Simulation summary

DFT-r2SCAN gives the lithium copper manganese selenide LiCu₃MnSe₄ (space group P4̄3m, #215) an energy above the ground-state hull of 35 meV per atom, an atomisation energy per atom of 3.49 eV/atom, a D(E_F) of 0.41 per eV per atom, a Sommerfeld constant without mass enhancement of 8.73 mJ/(mol K²) and a D_calc of 5.16 g/cm³.

DFT-r2SCAN gives the Sc-Al compound ScAl₂ (space group Cmmm, #65) an energy above the ground-state hull of 69 meV per atom, an atomisation energy per atom of 4.20 eV/atom, a D(E_F) of 0.46 per eV per atom, a Sommerfeld constant without mass enhancement of 3.24 mJ/(mol K²) and a D_calc of 3.04 g/cm³. Measurements on ScAl2 (Fd-3m) find a density of 3.017 g/cm³ (X-ray density).

DFT-r2SCAN gives the barium gallium tin silicide Ba₃Ga₂SnSi (space group Imm2, #44) an energy above the ground-state hull of 23 meV per atom, an atomisation energy per atom of 3.45 eV/atom, a D(E_F) of 0.33 per eV per atom, a Sommerfeld constant without mass enhancement of 5.39 mJ/(mol K²), a D_calc of 5.04 g/cm³ and a heat of formation with spin-orbit effects included of -0.636 eV/atom.

r2SCAN+rVV10 gives the iron niobium selenide FeNbSe₃ (space group P2₁/m, #11) an energy above the ground-state hull of 35 meV per atom, an atomisation energy per atom of 4.69 eV/atom, a D(E_F) of 0.15 per eV per atom, a Sommerfeld constant without mass enhancement of 1.75 mJ/(mol K²) and a D_calc of 5.83 g/cm³.

DFT-r2SCAN gives the Mo-Cr-Ni compound MoCrNi₆ (space group Fmmm, #69) an energy above the ground-state hull of 70 meV per atom, an atomisation energy per atom of 4.59 eV/atom, a D(E_F) of 0.89 per eV per atom, a Sommerfeld constant without mass enhancement of 16.88 mJ/(mol K²) and a D_calc of 9.18 g/cm³.

DFT-r2SCAN gives BaDy2PdO5 (space group P4/mbm) a heat capacity at 50 K and constant volume of 43.2 J/(mol K), a heat capacity at 100 K and constant volume of 100.8 J/(mol K), a heat capacity at 200 K and constant volume of 160.2 J/(mol K), a heat capacity at 298 K and constant volume of 187.2 J/(mol K), a heat capacity at 600 K and constant volume of 213.3 J/(mol K) and a heat capacity at 1000 K and constant volume of 220.5 J/(mol K).

PBEsol+DMFT predicts that the (100) face of Zr-Co-Al compound Zr₂Co₂Al (space group Immm, #71) (8.0 Å film) has an electronic specific heat coefficient of 15.795 mJ/(mol K²).

r2SCAN, harmonic gives Sc3IrSi3 (space group Pnma) an upper edge divided by lower edge of the lowest-frequency gap in the r2SCAN phonon spectrum (set to 1 without a gap) of 1.05, a zero-point vibrational energy (ZPVE) from the r2SCAN meta-GGA of 45.7 meV per atom and a lattice vibrational entropy (r2SCAN, T = 298 K) of 173.6 J/(mol K).

PBEsol+DMFT predicts that Hf1 S2 Se2 V1 (space group C2/m, #12) has an electronic specific heat coefficient of 25.668 mJ/(mol K²).

DFT-r2SCAN predicts that the Ca-Cu compound Ca₅Cu₂ (space group C2/c, #15) has an energy above the ground-state hull of 33 meV per atom, an atomisation energy per atom of 2.64 eV/atom, a D(E_F) of 0.82 per eV per atom, a Sommerfeld constant without mass enhancement of 13.51 mJ/(mol K²) and a D_calc of 2.49 g/cm³.

DFT-r2SCAN gives Ca2In5Bi (space group Pbam) an energy above the ground-state hull of 50 meV per atom, an atomisation energy per atom of 2.73 eV/atom, a D(E_F) of 0.43 per eV per atom, a Sommerfeld constant without mass enhancement of 8.16 mJ/(mol K²), a D_calc of 6.69 g/cm³ and a heat of formation with spin-orbit effects included of -0.424 eV/atom.

PBEsol+DMFT gives the Ru-Cu-Co compound Ru₃CuCo₃ (space group R3m, #160) an electronic specific heat coefficient of 38.045 mJ/(mol K²).

r2SCAN+rVV10 predicts that amorphous Si₅₇B₄₃ (density 2.171 g/cm³) (remark: a learned potential made the glass) has a vibrational entropy at 300 K of 1.92 k_B per atom and a zero point energy E_ZP of 78.7 meV per atom.

DFT-r2SCAN gives trisilver tetroxide (Ag₃O₄) (space group P2₁/c, #14) an energy above the ground-state hull of 45 meV per atom, an atomisation energy per atom of 2.95 eV/atom, a D(E_F) of 0.38 per eV per atom, a Sommerfeld constant without mass enhancement of 6.23 mJ/(mol K²) and a D_calc of 7.04 g/cm³.

PBEsol+DMFT predicts that Ti4Al (space group I4/m) has an electronic specific heat coefficient of 23.075 mJ/(mol K²).

r2SCAN+rVV10 predicts that Ba1 F1 Se2 Sn1 (space group P4/nmm, #129) has an energy above the ground-state hull of 106 meV per atom, an atomisation energy per atom of 4.33 eV/atom, a D(E_F) of 0.31 per eV per atom, a Sommerfeld constant without mass enhancement of 3.65 mJ/(mol K²), a D_calc of 5.72 g/cm³ and a heat of formation with spin-orbit effects included of -1.932 eV/atom.

PBEsol+DMFT gives ZrPdHg2 (space group P4/mmm) an electronic specific heat coefficient of 8.500 mJ/(mol K²).

DFT-r2SCAN gives the Sc-Rh-Cu-In compound ScRhCuIn (space group F4̄3m, #216) an energy above the ground-state hull of 88 meV per atom, an atomisation energy per atom of 4.51 eV/atom, a D(E_F) of 0.53 per eV per atom, a Sommerfeld constant without mass enhancement of 5.00 mJ/(mol K²) and a D_calc of 8.25 g/cm³.

r2SCAN+rVV10 predicts that the platinum vanadium sulfide Pt₂VS₆ (space group P1̄, #2) has a heat capacity at 50 K and constant volume of 38.7 J/(mol K), a heat capacity at 100 K and constant volume of 97.2 J/(mol K), a heat capacity at 200 K and constant volume of 171.0 J/(mol K), a heat capacity at 298 K and constant volume of 197.1 J/(mol K), a heat capacity at 600 K and constant volume of 216.9 J/(mol K) and a heat capacity at 1000 K and constant volume of 221.4 J/(mol K).

DFT-r2SCAN gives amorphous W₇₁Mg₂₉ (remark: a learned potential made the glass; the alloy has partly unmixed; some cells are partly ordered) a vibrational entropy at 300 K of 4.23 k_B per atom and a zero point energy E_ZP of 30.1 meV per atom.

PBEsol+DMFT gives quaternary Heusler VFeCoSi an electronic specific heat coefficient of 42.92 mJ/(mol K²).

r2SCAN+U gives the cobalt palladium platinum oxide CoPdPt₂O₆ (space group Cmmm, #65) a heat capacity at 50 K and constant volume of 25 J/(mol K), a heat capacity at 100 K and constant volume of 70 J/(mol K), a heat capacity at 200 K and constant volume of 138 J/(mol K), a heat capacity at 298 K and constant volume of 180 J/(mol K), a heat capacity at 600 K and constant volume of 227 J/(mol K) and a heat capacity at 1000 K and constant volume of 241 J/(mol K).

DFT-r2SCAN gives the Sr-Ca compound Sr₅Ca₂ (space group C2/c, #15) an atomisation energy per atom of 1.88 eV/atom, a D(E_F) of 0.47 per eV per atom, a Sommerfeld constant without mass enhancement of 7.84 mJ/(mol K²) and a D_calc of 2.34 g/cm³.

r2SCAN+U predicts that the zinc manganese tin oxide ZnMnSn₂O₆ (space group R3, #146) has a heat capacity at 50 K and constant volume of 29 J/(mol K), a heat capacity at 100 K and constant volume of 80 J/(mol K), a heat capacity at 200 K and constant volume of 155 J/(mol K), a heat capacity at 298 K and constant volume of 195 J/(mol K), a heat capacity at 600 K and constant volume of 233 J/(mol K) and a heat capacity at 1000 K and constant volume of 243 J/(mol K).

PBEsol+DMFT gives the Ni-Au-In compound Ni₃Au₂In₂ (space group R3̄m, #166) an electronic specific heat coefficient of 12.061 mJ/(mol K²).

PBEsol+DMFT gives the Nb-Co-Al compound NbCo₆Al₅ (space group Cmmm, #65) an electronic specific heat coefficient of 38.76 mJ/(mol K²).

r2SCAN, harmonic, at constant volume gives catangasite (Ca₃Ga₃TaSi₂O₁₄) (space group P321, #150) a r2SCAN harmonic phonon heat capacity at 298 K of 412 J/(mol K). As measured, it has a heat capacity of 450.6 J/(mol K) (single crystal, 300 K).

DFT-r2SCAN predicts that C1 Nb6 P2 (space group C2/m, #12) has an energy above the ground-state hull of 14 meV per atom, an atomisation energy per atom of 6.69 eV/atom, a D(E_F) of 0.41 per eV per atom, a Sommerfeld constant without mass enhancement of 8.73 mJ/(mol K²) and a D_calc of 7.67 g/cm³.

PBEsol+DMFT predicts that the Nb-Pt compound NbPt₃ (space group Pm3̄m, #221) (+0.5% biaxial strain in the (001) plane) has an electronic specific heat coefficient of 17.624 mJ/(mol K²).

DFT-r2SCAN gives half-Heusler LiInGe an energy above the ground-state hull of 0.0 meV per atom, an atomisation energy per atom of 2.95 eV/atom, a D(E_F) of 0.001 per eV per atom, a Sommerfeld constant without mass enhancement of 0.006 mJ/(mol K²) and a D_calc of 5.12 g/cm³.

DFT-r2SCAN predicts that Ca2PdPt2 (space group Immm) has an energy above the ground-state hull of 3 meV per atom, an atomisation energy per atom of 4.84 eV/atom, a D(E_F) of 0.36 per eV per atom, a Sommerfeld constant without mass enhancement of 4.25 mJ/(mol K²), a D_calc of 9.18 g/cm³ and a heat of formation with spin-orbit effects included of -0.884 eV/atom.

r2SCAN, harmonic gives MgS (space group I4/mcm) an upper edge divided by lower edge of the lowest-frequency gap in the r2SCAN phonon spectrum (set to 1 without a gap) of 1, a zero-point vibrational energy (ZPVE) from the r2SCAN meta-GGA of 43.1 meV per atom and a lattice vibrational entropy (r2SCAN, T = 298 K) of 51.8 J/(mol K). Experimentally, MgS (Fm-3m) has a standard entropy of 50.33 J/(mol K) (298.15 K).